Calculated properties

rev-vdW-DF2 predicts that a two-dimensional structure of CdSeSnTe (space group R3m, #160) (2-layer-thick film) has a D(E) averaged from about 0.2 eV below to about 0.2 eV above EF of 0.155 states/eV per atom.
vdW-DF3-opt2 predicts that C2PSeTi4 (space group P-6m2, #187) has a D(E) averaged from about 0.2 eV below to about 0.2 eV above EF of 0.414 states/eV per atom.
WC gives Ag2Pd5Sc(100) (space group I4/mmm, #139) (film thickness 9.9 Å) a D(E) averaged from about 0.2 eV below to about 0.2 eV above EF of 0.494 states/eV per atom.
AM05+SOC gives B2 AlRh (space group Pm-3m, #221) ((111) plane strained biaxially by +2%) a D(E) averaged from about 0.2 eV below to about 0.2 eV above EF of 0.322 states/eV per atom and a Fermi-surface average of vF of 5.079 10⁵ m/s.
PBEsol predicts that InGaBi2 (space group C2/m) (+1.6% biaxial strain in the (001) plane) has a D(E) averaged from about 0.2 eV below to about 0.2 eV above EF of 0.488 states/eV per atom, a strain-induced change in total energy of 2.822 meV per atom and an average in-plane stress (tensile positive) of 0.965 GPa.
MS0 predicts that As2Sc3Zr (space group P-4m2, #115) (using the Sc3ZrSb2 cell parameters) has a D(E) averaged from about 0.2 eV below to about 0.2 eV above EF of 0.758 states/eV per atom.
OFR2 predicts that Cu3AsSe4 (space group I-42m) (+1.6% uniaxial strain along [001], other dimensions held) has a D(E) averaged from about 0.2 eV below to about 0.2 eV above EF of 0.351 states/eV per atom, a strain-induced change in total energy of 1.051 meV per atom and a uniaxial stress (tension positive) of 1.349 GPa.
HISS predicts that Au2InY (space group Fm-3m, #225) (using the ZrAu2In cell parameters) has a D(E) averaged from about 0.2 eV below to about 0.2 eV above EF of 0.301 states/eV per atom.
r2SCAN predicts that NiPtW(100) (space group I4mm, #107) (film thickness 4.1 Å) has a D(E) averaged from about 0.2 eV below to about 0.2 eV above EF of 1.178 states/eV per atom.
r2SCAN predicts that ordered Sn0.5Ge0.5N (space group I-42d, #122) (using the ZnGeN2 cell parameters) has a D(E) averaged from about 0.2 eV below to about 0.2 eV above EF of 0.256 states/eV per atom.
HSE06 gives AsTeU (space group P4/nmm, #129) a D(E) averaged from about 0.2 eV below to about 0.2 eV above EF of 0.326 states/eV per atom, a spin polarization ratio near the Fermi energy of 35.60 % and a highest spin moment of any atom of 2.019 Bohr magnetons. Experiment gives AsTeU (I4/mmm) an ordered moment of 1.59 μB (for U, 4.2 K, neutron powder diffraction).
r2SCAN gives La2NiO6V (space group R-3, #148) (at a pressure of 4.5 GPa) (remark: doubtful: the run may have ended in a false, metastable or unconverged electronic or spin state) a D(E) averaged from about 0.2 eV below to about 0.2 eV above EF of 0.466 states/eV per atom and a spin polarization ratio near the Fermi energy of -100 %.
PBEsol+SOC gives LaRu2 (space group Fd-3m) (on the lattice of LaCo2) a D(E) averaged from about 0.2 eV below to about 0.2 eV above EF of 1.338 states/eV per atom.
optB88-vdW gives C4NbSi2Ta (space group P3m1, #156) ((10-10) plane strained biaxially by -3%) (remark: doubtful) a D(E) averaged from about 0.2 eV below to about 0.2 eV above EF of 0.344 states/eV per atom.
LDA predicts that a two-dimensional structure of Nb2NiS6 (space group C2/m, #12) (2-layer-thick film) has a D(E) averaged from about 0.2 eV below to about 0.2 eV above EF of 0.194 states/eV per atom.
PBEsol predicts that Nb2Ta2Ti (space group C2/m, #12) has a D(E) averaged from about 0.2 eV below to about 0.2 eV above EF of 1.520 states/eV per atom, a VRH shear modulus G of 43.96 GPa, a Young's modulus E in the Hill approximation of 121.7 GPa, a ν (Hill average) of 0.385, a polycrystalline longitudinal sound velocity of 4.538 km/s and a transverse wave speed cT in a polycrystalline solid of 1.964 km/s.
OFR2 predicts that CrSe4Zr (space group P2/m, #10) has a D(E) averaged from about 0.2 eV below to about 0.2 eV above EF of 0.442 states/eV per atom, a spin polarization ratio near the Fermi energy of 53.57 % and a highest spin moment of any atom of 2.733 Bohr magnetons.
r2SCAN gives PdPt3 (space group P63/mmc, #194) a D(E) averaged from about 0.2 eV below to about 0.2 eV above EF of 1.746 states/eV per atom.
optB86b-vdW predicts that Al2Br4HgPb (space group C2/m, #12) (using the HgTl2PbBr4 cell parameters) has a D(E) averaged from about 0.2 eV below to about 0.2 eV above EF of 0.110 states/eV per atom.
r2SCAN+SOC gives IrLa3Pd2Sn3(10-10) (space group P-62m, #189) (film thickness 19.6 Å) a D(E) averaged from about 0.2 eV below to about 0.2 eV above EF of 0.401 states/eV per atom.
revTPSS predicts that AlRu2Sc3 (space group P4/mmm, #123) has a D(E) averaged from about 0.2 eV below to about 0.2 eV above EF of 0.500 states/eV per atom.
HSE06 predicts that LaPtSi2 (space group Cmcm, #63) has a D(E) averaged from about 0.2 eV below to about 0.2 eV above EF of 0.343 states/eV per atom.
r2SCAN predicts that ordered ZnS0.4Se0.6 (space group R-3m, #166) has a D(E) averaged from about 0.2 eV below to about 0.2 eV above EF of 0.160 states/eV per atom.
HSE06 predicts that C2Nb3 (space group P4/mbm, #127) has a D(E) averaged from about 0.2 eV below to about 0.2 eV above EF of 0.343 states/eV per atom, a VRH shear modulus G of 159.6 GPa, a Young's modulus E in the Hill approximation of 403.9 GPa, an elastic stiffness constant C11 of 505.6 GPa, an elastic stiffness constant C12 of 192.2 GPa and an elastic stiffness constant C13 of 176.1 GPa.
LDA predicts that LaCuSb (space group I41md) has a D(E) averaged from about 0.2 eV below to about 0.2 eV above EF of 0.730 states/eV per atom.
PBEsol gives β′-RuTa (at a pressure of 8 GPa) a D(E) averaged from about 0.2 eV below to about 0.2 eV above EF of 0.969 states/eV per atom and a Fermi-surface average of vF of 5.099 10⁵ m/s.
optB88-vdW predicts that Co4AlIn2Ge (space group Pmmm) has a D(E) averaged from about 0.2 eV below to about 0.2 eV above EF of 0.508 states/eV per atom, a spin polarization ratio near the Fermi energy of 32.59 % and a highest spin moment of any atom of 0.587 Bohr magnetons.
PBEsol gives Ni6SnTa (space group P4/mmm, #123) ((110) plane strained biaxially by -1%) a D(E) averaged from about 0.2 eV below to about 0.2 eV above EF of 0.560 states/eV per atom, a strain-induced change in total energy of 2.998 meV per atom and an average in-plane stress (tensile positive) of -4.034 GPa.
PBEsol gives Ba2TlZn7 (space group P-4m2, #115) a D(E) averaged from about 0.2 eV below to about 0.2 eV above EF of 0.683 states/eV per atom.
PBEsol+SOC gives Nb2MoRu (space group P4/mmm) a D(E) averaged from about 0.2 eV below to about 0.2 eV above EF of 0.496 states/eV per atom.
r2SCAN+SOC predicts that Ag2SiSn (space group P4/mmm) (on the lattice of Ag2GaSn) has a D(E) averaged from about 0.2 eV below to about 0.2 eV above EF of 0.337 states/eV per atom.
PBEsol+D3(BJ)+SOC predicts that rocksalt CeN ((111) plane strained biaxially by -1%) has a D(E) averaged from about 0.2 eV below to about 0.2 eV above EF of 1.490 states/eV per atom and a Fermi-surface average of vF of 1.923 10⁵ m/s.